Simulation summary

crystal, symmetry, method, remark, result, experiment
Co1 Ir2 Rh1, I-4m2, DFT-r2SCAN, -, volume 13.4 Å³ per atom, -
Ge1 In1 Sb1 Se1, P3m1, BEEF-vdW, without LO-TO splitting, top optical phonon 242 cm⁻¹, -
ThRhSb, F-43m, DFT-HSE06, -, volume 24.7 Å³ per atom, -
C2 Sc1 W1, R-3m, DFT-r2SCAN, -, mean Bader basin volume (Sc) 8.7 Å³; mean Bader basin volume (W) 11.4 Å³; mean Bader basin volume (C) 12.1 Å³, -
rhombohedral LaAlO3, R-3c, rev-vdW-DF2, -, bulk modulus 190 GPa, bulk modulus 190 GPa
Co1 N3 Np1 Rb1, P-1, DFT-r2SCAN, -, field gradient Vzz (Rb) -7.23 ×10²¹ V/m²; field gradient's asymmetry (Rb) 0.66; quadrupole coupling size (Rb) 23.3 MHz; highest NQR line (Rb) 12.5 MHz; field gradient Vzz (Co) 3.28 ×10²¹ V/m²; field gradient's asymmetry (Co) 0.79, -
Am1 Fr1 N3 O11, R-3c, DFT-r2SCAN, -, "electrons per atom (filled shells, Am 6d) 1.5; band centre from the valence band top (filled shells, Am 6d) -3.79 eV; electrons per atom (filled shells, Am 5f) 6.0; band centre from the valence band top (filled shells, Am 5f) -1.11 eV; electrons per atom (filled shells, N 2p) 1.8; band centre from the valence band top (filled shells, N 2p) -7.26 eV", -
As1 In1 Te3, P2_1/c, DFT-r2SCAN, -, bulk modulus 17 GPa, -